First-principles data

Task: estimate the r2SCAN+rVV10 result for NbPt4S6Se4 (space group P3m1) (+2.4% uniaxial strain along [11-20]).
Answer: mean lateral strain ε_lat -1.099 %

Task: estimate the rVV10 result for CBr2OS (space group P21/c).
Answer: lowest Γ-point phonon frequency excluding acoustic modes (imaginary reported as negative) 31.17 cm-1

Task: estimate the r²SCAN result for VCr2Ir3 (space group Cmmm).
Answer: d ln M/d ln V 1.50 and incompressibility K 258 GPa

Q: What does GGA-PBEsol give for defect chalcopyrite cadmium indium telluride (space group I4̄) (pressurized to 1 GPa)?
A: The lowest Γ-point phonon frequency excluding acoustic modes (imaginary reported as negative) is 44.54 cm-1, the average κ_L at room temperature is 1.992 W m-1 K-1, the lattice contribution to the thermal conductivity normal to the c axis at room temperature is 1.963 W m-1 K-1, the c-axis component of the lattice thermal conductivity tensor at room temperature is 2.048 W m-1 K-1 and the mean phonon thermal conductivity κ_ph at room temperature, excluding phonon-isotope scattering is 2.013 W m-1 K-1.
Measurements on CdIn2Te4 (I-4) at ambient pressure find a thermal conductivity of 1.2 W/(m K) (300 K).

Task: estimate the r²SCAN result for BaS₄O₁₃ (space group C2/c).
Answer: conduction-band effective mass along b 0.77 m₀, conduction-band effective mass 30° off the bc-plane normal 0.80 m₀ and electron effective mass at 30° from the c axis 1.1 m₀

Task: estimate the r2SCAN+rVV10 result for o-silicon phosphide.
Answer: phonon contribution to the Helmholtz free energy (T = 50 K) 60 meV per atom, phonon contribution to the Helmholtz free energy (T = 100 K) 59 meV per atom, phonon contribution to the Helmholtz free energy (T = 200 K) 49 meV per atom, phonon contribution to the Helmholtz free energy (T = 298 K) 32 meV per atom, phonon contribution to the Helmholtz free energy (T = 600 K) -57 meV per atom and phonon contribution to the Helmholtz free energy (T = 1000 K) -232 meV per atom

Q: What does r²SCAN give for La2YScO6 (space group P21/c)?
A: The u_rms(Sc) along a at 298 K is 0.065 angstrom, the u_rms(Sc) along b at 298 K is 0.064 angstrom, the rms displacement of Sc along c at 298 K is 0.064 angstrom, the u_rms(O) along a at 298 K is 0.089 angstrom, the u_rms(O) along b at 298 K is 0.090 angstrom and the rms displacement of O along c at 298 K is 0.093 angstrom.

Task: estimate the r2SCAN with HSE06 band edges result for a C interstitial in diamond cubic silicon (at the allowed chemical potentials that minimize its formation energy).
Answer: defect formation energy ΔH_D,q (q = +2, E_F = E_V) 4.32 eV, defect formation energy ΔH_D,q (q = +1, E_F = E_V) 3.74 eV, defect formation energy ΔH_D,q (q = 0, E_F = E_V) 4.17 eV, defect formation energy ΔH_D,q (q = -1, E_F = E_V) 5.21 eV and defect formation energy ΔH_D,q (q = -2, E_F = E_V) 6.81 eV

Q: What does r2SCAN with HSE06 band edges give for an Al-on-Ge substitution in Cu₂HgGeSe₂S₂ (space group C2) (at the allowed chemical potentials that minimize its formation energy)?
A: The formation energy for E_F in the middle of the band gap is 0.67 eV.

Q: What does HSE06 give for Ti2Ni2AlBi (space group I-42d)?
A: The computed band gap E_g is 0.66 eV.

Task: estimate the r²SCAN result for La₄AgGa₂ (space group R3̄m).
Answer: E_form -0.42 eV atom⁻¹

Task: estimate the r²SCAN result for Na2ZnO2 (space group P21/c).
Answer: C46 -7.2 GPa